First-principles data

[GFN1-xTB (tight binding)] lead magnesium selenide Pb3MgSe4 [R-3m, no. 166]: Hill-averaged shear modulus G_H = 31.22 GPa, Young's modulus (Voigt–Reuss–Hill average) = 82.99 GPa, elastic modulus C11 = 113.7 GPa, elastic modulus C12 = 57.92 GPa, elastic modulus C13 = 68.45 GPa, elastic modulus C33 = 113.0 GPa
[rev-vdW-DF2] SiSb4S7 [P-3m1, no. 164]: Hill-averaged shear modulus G_H = 25.74 GPa, Young's modulus (Voigt–Reuss–Hill average) = 63.19 GPa, elastic modulus C11 = 99.54 GPa, elastic modulus C12 = 26.41 GPa, elastic modulus C13 = 20.53 GPa
[MACE-MPA-0 (machine-learned potential)] BaAl2Se2Te2 [Cccm]: Hill-averaged shear modulus G_H = 10.04 GPa, Young's modulus (Voigt–Reuss–Hill average) = 26.36 GPa, Poisson's ratio (Voigt–Reuss–Hill average) = 0.312, polycrystalline longitudinal elastic wave velocity v_l = 2.954 km/s, transverse elastic wave velocity in the polycrystal = 1.543 km/s, θ_D from elastic constants = 158.6 K
[GAM] rubidium potassium sulfide RbK3S2 [P-4m2, no. 115]: Hill-averaged shear modulus G_H = 8.94 GPa, Young's modulus (Voigt–Reuss–Hill average) = 22.96 GPa, elastic modulus C11 = 29.37 GPa, elastic modulus C12 = 13.98 GPa, elastic modulus C13 = 10.04 GPa
[PET-MAD-S 1.6 (machine-learned potential)] Ta-W-Nb compound Ta2WNb3 [Amm2, no. 38]: Hill-averaged shear modulus G_H = 31.29 GPa, Young's modulus (Voigt–Reuss–Hill average) = 86.99 GPa, Poisson's ratio (Voigt–Reuss–Hill average) = 0.390, polycrystalline longitudinal elastic wave velocity v_l = 3.677 km/s, transverse elastic wave velocity in the polycrystal = 1.561 km/s, θ_D from elastic constants = 201.3 K
[DFT-PBEsol] gallium phosphide GaP [Pa-3, no. 205]: Hill-averaged shear modulus G_H = 57.82 GPa, Young's modulus (Voigt–Reuss–Hill average) = 140.3 GPa, elastic modulus C11 = 156.2 GPa, elastic modulus C12 = 44.16 GPa, elastic modulus C44 = 59.07 GPa [measured: GaP (F-43m): shear modulus = 55.3 GPa (isotropic average of measured elastic constants), Young's modulus = 140 GPa]
[MACE-MPA-0 (machine-learned potential)] Sc-Ni-Ga compound Sc2Ni9Ga [P4/mmm, no. 123]: Hill-averaged shear modulus G_H = 71.61 GPa, Young's modulus (Voigt–Reuss–Hill average) = 186.4 GPa, elastic modulus C11 = 225.4 GPa, elastic modulus C12 = 113.9 GPa, elastic modulus C13 = 128.4 GPa, elastic modulus C33 = 217.5 GPa
[PET-OMAD-S (machine-learned potential)] HgZn3S2Se2 [P3m1]: Hill-averaged shear modulus G_H = 24.60 GPa, Young's modulus (Voigt–Reuss–Hill average) = 65.41 GPa, elastic modulus C11 = 95.96 GPa, elastic modulus C12 = 49.14 GPa, elastic modulus C13 = 41.56 GPa, elastic modulus C33 = 119.1 GPa
[SevenNet-0 (machine-learned potential)] magnesium beryllium mercury selenide MgBeHg4Se6 [P3m1, no. 156]: Hill-averaged shear modulus G_H = 11.60 GPa, Young's modulus (Voigt–Reuss–Hill average) = 32.09 GPa, elastic modulus C11 = 59.44 GPa, elastic modulus C12 = 37.42 GPa, elastic modulus C13 = 35.00 GPa, elastic modulus C33 = 84.10 GPa
[PET-OMat-S (machine-learned potential)] LaRu2Si2N [I4/mmm, no. 139]: Hill-averaged shear modulus G_H = 55.26 GPa, Young's modulus (Voigt–Reuss–Hill average) = 149.2 GPa, elastic modulus C11 = 220.2 GPa, elastic modulus C12 = 111.1 GPa, elastic modulus C13 = 148.2 GPa, elastic modulus C33 = 257.6 GPa
[MACE-MPA-0 (machine-learned potential)] Ta-Mo compound Ta2Mo3 [Fmmm, no. 69]: Hill-averaged shear modulus G_H = 93.01 GPa, Young's modulus (Voigt–Reuss–Hill average) = 251.3 GPa, Poisson's ratio (Voigt–Reuss–Hill average) = 0.351, polycrystalline longitudinal elastic wave velocity v_l = 5.604 km/s, transverse elastic wave velocity in the polycrystal = 2.684 km/s, θ_D from elastic constants = 351.4 K
[DFT-PBEsol] Ba4AsTe2Br [I4/mmm, no. 139], cell parameters taken from Ba4SbTe2Br: Hill-averaged shear modulus G_H = 15.80 GPa, Young's modulus (Voigt–Reuss–Hill average) = 39.32 GPa, elastic modulus C11 = 62.72 GPa, elastic modulus C12 = 7.89 GPa, elastic modulus C13 = 9.30 GPa
[PET-OMAD-S (machine-learned potential)] Sr-Sn compound SrSn5 [P6/mmm, no. 191]: Hill-averaged shear modulus G_H = 15.37 GPa, Young's modulus (Voigt–Reuss–Hill average) = 41.07 GPa, elastic modulus C11 = 72.02 GPa, elastic modulus C12 = 51.77 GPa, elastic modulus C13 = 15.25 GPa, elastic modulus C33 = 72.97 GPa
[DFT-PBEsol] TaRuO4 [I41md] (remark: doubtful): Hill-averaged shear modulus G_H = 103.9 GPa, Young's modulus (Voigt–Reuss–Hill average) = 275.4 GPa, elastic modulus C11 = 577.8 GPa, elastic modulus C12 = 46.10 GPa, elastic modulus C13 = 191.6 GPa, elastic modulus C33 = 356.2 GPa
[PET-OMat-S+D3(BJ) (machine-learned potential)] Bi4TeSe5 [Cm]: Hill-averaged shear modulus G_H = 17.15 GPa, Young's modulus (Voigt–Reuss–Hill average) = 44.21 GPa, frequency of the highest optical mode at Γ in the computed cell = 169.4 cm-1, formation energy referenced to the R-3m phases of Bi2Te3 and Bi2Se3 = -3.512 meV atom⁻¹, Poisson's ratio (Voigt–Reuss–Hill average) = 0.289
[DFT-PBEsol] GeO2 [I4_1/amd, no. 141]: Hill-averaged shear modulus G_H = 89.31 GPa, Young's modulus (Voigt–Reuss–Hill average) = 230.3 GPa, elastic modulus C11 = 346.2 GPa, elastic modulus C12 = 86.68 GPa, elastic modulus C13 = 131.0 GPa [measured: GeO2 (amorphous): shear modulus = 18 GPa; GeO2 (amorphous, vitreous): Young's modulus = 45 GPa (77 K)]
[DFT-PBEsol] SnSi2Ge3 [C2/m, no. 12]: Hill-averaged shear modulus G_H = 42.98 GPa, Young's modulus (Voigt–Reuss–Hill average) = 106.3 GPa, Poisson's ratio (Voigt–Reuss–Hill average) = 0.237, empirical Vickers hardness estimate = 6.490 GPa, polycrystalline longitudinal elastic wave velocity v_l = 5.208 km/s, transverse elastic wave velocity in the polycrystal = 3.057 km/s
[PET-OMAD-S (machine-learned potential)] Lu-Pt-Pd compound Lu2PtPd [Fm-3m, no. 225]: Hill-averaged shear modulus G_H = 37.86 GPa, Young's modulus (Voigt–Reuss–Hill average) = 102.6 GPa, elastic modulus C11 = 162.8 GPa, elastic modulus C12 = 94.99 GPa, elastic modulus C44 = 40.74 GPa, Poisson's ratio (Voigt–Reuss–Hill average) = 0.355
[MACE-MPA-0 (machine-learned potential)] InAsO4 [Cmcm, no. 63]: Hill-averaged shear modulus G_H = 40.51 GPa, Young's modulus (Voigt–Reuss–Hill average) = 102.2 GPa, Poisson's ratio (Voigt–Reuss–Hill average) = 0.261, polycrystalline longitudinal elastic wave velocity v_l = 4.990 km/s, transverse elastic wave velocity in the polycrystal = 2.836 km/s, θ_D from elastic constants = 390.0 K
[PET-MAD-S 1.6+D3(BJ) (machine-learned potential)] zirconium sulfide ZrS3 [P2_1/m, no. 11]: Hill-averaged shear modulus G_H = 25.39 GPa, Young's modulus (Voigt–Reuss–Hill average) = 62.24 GPa, Poisson's ratio (Voigt–Reuss–Hill average) = 0.226
[PET-OMAD-S (machine-learned potential)] magnesium mercury sulfide MgHgS2 [Pmn2_1, no. 31]: Hill-averaged shear modulus G_H = 16.02 GPa, Young's modulus (Voigt–Reuss–Hill average) = 43.92 GPa, frequency of the highest optical mode at Γ in the computed cell = 345.6 cm-1, Poisson's ratio (Voigt–Reuss–Hill average) = 0.371, polycrystalline longitudinal elastic wave velocity v_l = 3.933 km/s, transverse elastic wave velocity in the polycrystal = 1.783 km/s
[SevenNet-l3i5 (machine-learned potential)] magnesium zinc oxide Mg4ZnO5 [R3m, no. 160]: Hill-averaged shear modulus G_H = 44.76 GPa, Young's modulus (Voigt–Reuss–Hill average) = 119.2 GPa, elastic modulus C11 = 198.6 GPa, elastic modulus C12 = 86.86 GPa, elastic modulus C13 = 68.82 GPa, elastic modulus C33 = 214.0 GPa
[Stillinger-Weber (force field)] Hg3S2Se [Imm2, no. 44]: Hill-averaged shear modulus G_H = 22.23 GPa, Young's modulus (Voigt–Reuss–Hill average) = 59.60 GPa, Poisson's ratio (Voigt–Reuss–Hill average) = 0.341, polycrystalline longitudinal elastic wave velocity v_l = 3.411 km/s, transverse elastic wave velocity in the polycrystal = 1.677 km/s, θ_D from elastic constants = 189.1 K
[PET-OMAD-S (machine-learned potential)] lead cadmium telluride Pb7CdTe8 [Pmmm, no. 47]: Hill-averaged shear modulus G_H = 19.06 GPa, Young's modulus (Voigt–Reuss–Hill average) = 49.65 GPa, Poisson's ratio (Voigt–Reuss–Hill average) = 0.302, polycrystalline longitudinal elastic wave velocity v_l = 2.861 km/s, transverse elastic wave velocity in the polycrystal = 1.523 km/s, θ_D from elastic constants = 158.5 K